DFT results

We ran r2SCAN on CdBeSe$_2$ (Pna2$_1$) and found that its compression modulus is 64 GPa. We ran r2SCAN on CaZnGaAl$_2$ (I4mm) and found that its compression modulus is 70 GPa. We ran r2SCAN+U on LiCrO$_2$ (Cmc2$_1$) and found that its compression modulus is 125 GPa. In experiments on LiCrO2 (R-3m), the bulk modulus is 161 GPa (powder, 300 K, synchrotron X-ray diffraction in a diamond anvil cell with neon). We ran r2SCAN on chalcopyrite CuAlS$_2$ and found that its compression modulus is 88 GPa. Measurements on CuAlS2 (I-42d) find a bulk modulus of 99 GPa (chalcopyrite). When La$_4$CNF$_2$ (P2/m) is calculated with r2SCAN, the compression modulus is 85 GPa. We ran r2SCAN on ordered In$_{0.5}$Ga$_{1.5}$O$_3$ (Cm) and found that its compression modulus is 100 GPa. We ran r2SCAN on Fe$_2$SiSe$_4$ (Pnma) and found that its compression modulus is 59 GPa. We ran r2SCAN+rVV10 on Pb$_7$GeTe$_8$ (Fm$\bar{3}$m) and found that its compression modulus is 46 GPa. We ran r2SCAN+rVV10 on GeSb$_2$Te$_4$ (R3m) and found that its compression modulus is 33 GPa. When Ni3Pt (Pmmn) is calculated with r2SCAN, the compression modulus is 215 GPa. We ran r2SCAN on BaCu2Te2 (Pnma) and found that its compression modulus is 52 GPa. We ran r2SCAN on LaPt$_6$Ge$_3$Si (P$\bar{6}$m2) and found that its compression modulus is 186 GPa. When Sn$_2$PtS$_4$Se$_2$ (P3m1) is calculated with rVV10, the compression modulus is 41 GPa. We ran r2SCAN on Ti$_6$IrN (P$\bar{1}$) and found that its compression modulus is 158 GPa. When YAsO (Imm2) is calculated with r2SCAN, the compression modulus is 96 GPa. When LaY$_3$Ni$_8$ (R3m) is calculated with r2SCAN, the compression modulus is 124 GPa. We ran r2SCAN on Sr$_3$MgTa$_2$O$_9$ (P2$_1$/c) and found that its compression modulus is 153 GPa. We ran r2SCAN+rVV10 on InSb$_2$Te$_4$ (R$\bar{3}$m) and found that its compression modulus is 34 GPa. We ran r2SCAN+rVV10 on Ba2GaTiTe5 (Cmc21) and found that its compression modulus is 34 GPa. When ThCu2Si2 (I4/mmm) is calculated with r2SCAN, the compression modulus is 138 GPa. We ran r2SCAN on W$_3$IrC$_2$ (P$\bar{6}$m2) and found that its compression modulus is 374 GPa. We ran MACE-MPA-0 (machine-learned potential) on CoNi$_2$Sn$_4$ (R$\bar{3}$m) and found that its compression modulus is 99 GPa. When Magnéli phase Ti$_9$O$_{17}$ is calculated with r2SCAN+U, the compression modulus is 205 GPa. When Li2TlGaSe4 (I-4) is calculated with PBEsol, the compression modulus is 34 GPa.